First-principles data

Task: estimate the r2SCAN meta-GGA result for CuMnSc (P4122, tetragonal).
Answer: largest atomic magnetic moment 3.53 μ_B, saturation magnetization 0.00 T, magnitude of the spin polarisation of the Fermi-level density of states 0.0 % and energetic preference for ferromagnetism over the lowest-lying alternative ordering -169 meV per magnetic atom

Q: What does GFN1-xTB (tight binding) give for zinc-blende AlAs (F-43m)?
A: The atomic volume is 21.7 A^3/atom.
When AlAs (F-43m) is measured, the volume is 22.67 Å³/atom (diffraction).

Task: estimate the r2SCAN meta-GGA result for LuCs2F5 (I-4m2, tetragonal).
Answer: theoretical bandgap energy 5.33 eV

Task: estimate the WC result for WTa2CN2 (P-6m2, hexagonal).
Answer: formation energy -0.74 eV atom⁻¹

Task: estimate the PW91 result for wurtzite CdTe (P63mc) (remark: doubtful: it includes the strain energy of another functional's geometry).
Answer: energy relative to zinc blende 4.09 meV/atom

Q: What does DFT (PBEsol) give for BeCdSeTe (P3m1, trigonal)?
A: The lowest optical-branch frequency at the BZ center (negative for an imaginary mode) is 45.10 cm⁻¹.

Task: estimate the r2SCAN meta-GGA result for Ir2Mg2Ba (I4/mmm, tetragonal).
Answer: crystallographic density D_x 8.56 g/cm^3, cohesive energy of the solid 4.22 eV atom⁻¹ and total DOS at the Fermi energy 0.16 per eV per atom

Task: estimate the Boltzmann equation in r2SCAN result for CaCs2SiO4 (P21/m, monoclinic) (temperature: 300).
Answer: r2SCAN direction-averaged lattice thermal conductivity κ_L at 300 K 1.38 W m-1 K-1, κ_lat along the lowest-conductivity axis (T = 300 K, BTE, r²SCAN) 1.03 W m-1 K-1, ratio of maximum to minimum directional lattice thermal conductivity at 300 K from the Boltzmann transport equation with the r2SCAN functional 1.50, ⟨Γ/ω⟩ (phonon BTE, r2SCAN, 300 K) 3.2 % and off-diagonal share of the lattice thermal conductivity at 300 K from r2SCAN Boltzmann transport 13 %

Task: estimate the DFT (PBEsol) result for tetragonal lead titanate (-2.4% biaxial strain in the (001) plane).
Answer: lowest optical-branch frequency at the BZ center (negative for an imaginary mode) 100.7 cm⁻¹

Task: estimate the PET-OMAD-S (machine-learned potential) result for SnGe (P63mc, hexagonal).
Answer: shear modulus (VRH average) 24.44 GPa, E_Hill 62.59 GPa, elastic stiffness constant C11 79.96 GPa, elastic stiffness constant C12 31.38 GPa, elastic stiffness constant C13 28.51 GPa and elastic stiffness constant C33 91.33 GPa

Task: estimate the DFT (PBEsol) result for TaScBa2O6 (P4/mmm, tetragonal).
Answer: lowest optical-branch frequency at the BZ center (negative for an imaginary mode) -49.00 cm⁻¹

Task: estimate the DFT (PBEsol) result for RuSi3O8 (Immm, orthorhombic) (remark: not the ground state).
Answer: net magnetization 0.14 μB/atom

Q: What does DFT (PBEsol) give for NbP (P63/mmc)?
A: The crystallographic density D_x is 5.453 g/cm^3, the mean nearest-neighbor separation is 2.429 Å, the cell parameter a is 4.208 Å, the unit cell dimension c is 4.921 Å and the minimum distance from Nb to any other atom is 2.429 Å.
When NbP (tetragonal, I41md) is measured, the density is 6.5 g/cm³ (298 K).

Q: What does VASP (PBEsol with hybrid band edges) give for ZnTe with 10^16.75 arsenic dopant atoms per cubic centimetre, synthesized at 750 °C with the anion share set to 0.35 (remark: in holes, at the solubility limit)?
A: The base-10 logarithm of the doping limit per cm³ is 18.87.

Q: What does r2SCAN meta-GGA give for CsBa2YPa2O9 (P-3m1)?
A: The crystallographic density D_x is 7.08 g/cm^3, the ΔE vs. competing phases is 21 meV/atom and the cohesive energy of the solid is 6.67 eV atom⁻¹.

Task: estimate the DFT (PBE) result for PtCu3 (Pm-3m) (+2.4% uniaxial strain along [001], other dimensions held).
Answer: DOS within ~0.2 eV of E_F 0.444 states/eV per atom and Fermi velocity averaged over the Fermi surface 5.175 10⁵ m/s